{"compound": "M-neodymium niobate", "method": "r²SCAN", "average volume per atom [A^3/atom]": 13.4, "measured": "volume 13.14 Å³/atom (diffraction)"}
{"compound": "Pt₅In", "space_group": "#189", "system": "biaxially strained by -1.6% in the (0001) plane", "method": "r²SCAN", "average volume per atom [A^3/atom]": 15.8}
{"compound": "ZnAlCrO₄", "space_group": "#74", "method": "r2SCAN+U", "average volume per atom [A^3/atom]": 9.9}
{"compound": "Cs₂CeNp₃O₁₂", "space_group": "#166", "method": "r2SCAN+U", "average volume per atom [A^3/atom]": 19.2}
{"compound": "LiScSeTe", "space_group": "#160", "method": "SCAN+rVV10", "average volume per atom [A^3/atom]": 28.9}
{"compound": "Ba₂IrO₄", "space_group": "#139", "method": "r²SCAN", "average volume per atom [A^3/atom]": 15.4}
{"compound": "VFe₄Pd₅", "space_group": "#123", "method": "r²SCAN", "average volume per atom [A^3/atom]": 13.7}
{"compound": "NaLi₂CuS₂", "space_group": "#72", "method": "r²SCAN", "average volume per atom [A^3/atom]": 17.9}
{"compound": "La2GaCoO6", "space_group": "R-3", "method": "r2SCAN-L", "remark": "doubtful: the cell isn't fully relaxed", "average volume per atom [A^3/atom]": 11.4}
{"compound": "Pt8Sn", "space_group": "I4/mmm", "method": "SG4", "average volume per atom [A^3/atom]": 15.4}
{"compound": "GaGeAs₂", "space_group": "#164", "method": "r2SCAN+rVV10", "average volume per atom [A^3/atom]": 23.5}
{"compound": "InAg₆Al", "space_group": "#123", "method": "PBEsol", "average volume per atom [A^3/atom]": 17.0}
{"compound": "HfIr", "space_group": "#123", "method": "BLYP", "average volume per atom [A^3/atom]": 18.2}
{"compound": "CsKAg₂ZrS₄", "space_group": "#3", "method": "PBEsol", "average volume per atom [A^3/atom]": 26.9}
{"compound": "KTlHfF₆", "space_group": "#149", "method": "PET-MAD-S 1.6 (machine-learned potential)", "average volume per atom [A^3/atom]": 19.6}
{"compound": "LaIrSb2", "space_group": "P4/nmm", "method": "HSE06", "average volume per atom [A^3/atom]": 24.6}